Calculated properties

RhFe4W (F-43m, no. 216)
functional: r²SCAN
colour CIELAB (L*): 83
colour CIELAB (a*): -1
colour CIELAB (b*): 5
colour CIELAB (C*): 5

PdIrTe4 (P2/m)
functional: r2SCAN+rVV10
shear modulus: 30.9 GPa
Young's modulus: 79.1 GPa
Poisson ratio: 0.28
density: 9.12 g/cm³
hydrostatic bulk modulus: 55.5 GPa
universal anisotropy index: 1.1

MoSi2-type Al2Fe (I4/mmm, no. 139)
functional: r²SCAN
states at the Fermi level per eV per atom of its element (Fe 3d): 0.009
states at the Fermi level per eV per atom of its element (Al 3p): 0.006

NaErS2(0001) on PbSe(111)
functional: r2SCAN+rVV10 with HSE06 band edges
remark: 4f levels left out
valence offset (film less substrate): -1.22 eV

K2PuCl6 (C2/m)
functional: PET-OMat-S (machine-learned potential)
volume: 33.9 Å³ per atom
lab value: volume = 31.14 Å³/atom (diffraction)

Ca3SrGe2 (Pmc21, no. 26), point defect Va_Ge, site 2a at 0 0.36 0.76
functional: r2SCAN with HSE06 band edges
remark: further charges may be stable
unpaired electrons (charge +2): 0.00
unpaired electrons (charge +1): 1
unpaired electrons (charge 0): 2

MgSe2O7 (P-1, no. 2)
functional: r²SCAN
electronic permittivity: 2.54
ionic permittivity: 2.56
refractive index: 1.59
birefringence: 0.059
reflectance below the gap: 0.053
electronic polarisability: 12.2 Å³ per formula unit

FeHf3N (Cmcm, no. 63)
functional: r²SCAN
Curie Weiss temperature: -360 K

BiGaBa2P (P21/m, no. 11)
functional: r2SCAN+rVV10
absorption of a small sphere in water (400 to 700 nm): 13 μm²/μm³
absorption of a small sphere in water (700 to 1350 nm): 7.6 μm²/μm³

SnIn2ZnP4 (I-4, no. 82)
functional: G0W0@r2SCAN (with r2SCAN's spin-orbit coupling added)
calculated least direct gap by G0W0 with spin-orbit coupling: 1.50 eV
calculated excess of the least direct gap over the band gap by G0W0 with spin-orbit coupling: 0.00 eV

FeRbCsF6 (I-4m2, no. 119)
functional: HSE
calculated band gap: 2.07 eV

NbLuO4 (Pban, no. 50)
functional: r²SCAN
volume: 11.7 Å³ per atom

MoSeS (P-3m1, no. 164)
functional: r2SCAN+SOC
remark: The undoped crystal's own electrons and holes change the coefficient by 10 μV/K or more up to 10¹⁹ per cm³ at 900 K, and the second set's often at heavier doping and lower temperature too. Those values hang on the gap, and on giving electrons and holes the same relaxation time. r2SCAN usually makes a gap too narrow. HSE06 gives these bands a gap of 1.29 eV
undoped Seebeck coefficient (600 K): -177 μV/K
undoped Seebeck coefficient (900 K): -104 μV/K

Ta2B/β-Ga2O3(010) Schottky junction
functional: r²SCAN
interface energy: 1.39 J/m²

AgK (R-3m, no. 166), scheme: MBD-FI, parts: layers
functional: the tool for HSE06 with many-body dispersion
exfoliation energy in HSE06 without a dispersion term: 8.5 meV/Å²

Sn3GaAg (C2/m, no. 12)
functional: r²SCAN
resistivity times mean free path along worst axis: 23.2 ×10⁻¹⁶ Ω m²

EuLiP3O9 (P-1, no. 2)
functional: r²SCAN
electron mass (at 19° from a): 0.50 m_e
electron mass (at 22° from [10−1]): 0.51 m_e
electron mass (at 14° from the normal to the ac plane): 0.60 m_e

Cs3OAt (P63/mmc)
functional: r2SCAN+rVV10
electrons per atom (filled shells, Cs 5p): 5.9
band centre from the valence band top (filled shells, Cs 5p): -8.54 eV
electrons per atom (filled shells, O 2p): 5.4
band centre from the valence band top (filled shells, O 2p): -0.17 eV
electrons per atom (filled shells, At 6p): 5.7
band centre from the valence band top (filled shells, At 6p): -2.65 eV

Cu2Ga2Te3Se (C2)
functional: r2SCAN+SOC
remark: The undoped crystal's own electrons and holes change the coefficient by 10 μV/K or more up to 10¹⁹ per cm³ at 900 K, and the second set's often at heavier doping and lower temperature too. Those values hang on the gap, and on giving electrons and holes the same relaxation time. r2SCAN usually makes a gap too narrow. HSE06 gives these bands a gap of 1.19 eV
undoped Seebeck coefficient (300 K): -680 μV/K
undoped Seebeck coefficient (600 K): -331 μV/K
undoped Seebeck coefficient (900 K): -213 μV/K

GaCu6Ge (P-6m2, no. 187)
functional: r²SCAN
resistivity times mean free path along worst axis: 9.29 ×10⁻¹⁶ Ω m²

α-SnS (Pnma, no. 62), +3% biaxial strain in the (001) plane
functional: LDA
remark: without LO-TO splitting
highest zone-center phonon: 274 cm⁻¹

ZrIn2H6 (P-3m1, no. 164)
functional: r2SCAN+rVV10
formation energy: 0.19 eV per atom

Sr4Ag3Au (Pmm2)
functional: r²SCAN
bulk modulus: 33 GPa

Sc6OsZn5 (Cmmm)
functional: r²SCAN
reflectance (450 nm): 49 %
reflectance (550 nm): 48 %
reflectance (633 nm): 46 %
reflectance (650 nm): 46 %